Calculations on ThPd₂Si₂ (space group I4/mmm) with DFT-r2SCAN yield a phonon-limited resistivity at 300 K of 18.0 μΩ cm.
Calculations on BaB₆ (barium boride) (space group Pm3̄m) with DFT-r2SCAN yield a volume of 11.1 Å³/atom. In the lab, it shows a volume of 11.11 Å³/atom (diffraction).
With rev-vdW-DF2, we obtain for TlZnCl₄ (space group P1) a density of 4.34 g/cm³.
Calculations on Sc2OsC2 (space group Immm) with DFT-r2SCAN yield a density of 8.51 g/cm³, an energy above competing phases of 226 meV/atom, a cohesive energy of 6.60 eV/atom and a states at Fermi level of 0.30 per eV per atom.
With DFT-HSE06, we obtain for Cs₂BeO₂ (space group P2₁/c) a calculated band gap of 4.42 eV.
With DFT-PBEsol, we obtain for a neutral O vacancy in La2O2Se (space group C2/m) (under +1% of biaxial strain in the (10-10) plane, 30-atom cell) a mean outward shift of the defect site's first shell of neighbours of 0.114 Å and a largest shift of a host atom of 0.125 Å.
With DFT-r2SCAN, we obtain for L12 Ni₃Ga an energy of formation of -0.28 eV/atom.
Calculations on sulvanite copper niobium selenide with DFT-PBE yield a density of 5.31 g/cm³, an energy above competing phases of -121 meV/atom and a cohesive energy of 4.03 eV/atom.
Calculations on VReBr₆ (space group Pnnm) with r2SCAN+U+rVV10 yield a spin polarisation of a current along its best direction of 0.0 %, a largest altermagnetic splitting of 0.00 eV, a mean altermagnetic splitting of 0.000 eV and a lead of the best altermagnetic order over the best other of -0.6 meV per magnetic atom.
Calculations on NaAcCu2Sb2 (space group P-3m1) with DFT-r2SCAN yield a net moment of 0.00 μB/atom.
With DFT-r2SCAN, we obtain for Ti₂CIn MAX phase a volume of 15.0 Å³/atom.
Calculations on Zr₃IrTe₃ (space group P6₃/m) with r2SCAN+rVV10 yield a volume of 29.6 Å³/atom.
Calculations on fluorite cadmium difluoride (space group Fm3̄m) with DFT-PBE yield a calculated least direct gap of 3.48 eV. In experiments on it, the smallest direct gap is 8.4 eV.
Calculations on Mg2Ni3GaH2 (space group P4/mmm) with DFT-r2SCAN yield an energy above competing phases of 53 meV/atom and a states at Fermi level of 0.26 per eV per atom.
Calculations on Sr₂CoSbO₆ (space group R3̄) (no spin) with DFT-PBE yield a density of 6.13 g/cm³ and a cohesive energy of 4.86 eV/atom.
Calculations on MgRuB₂ (space group Pnma) with DFT-r2SCAN yield an energy of formation of -0.23 eV/atom.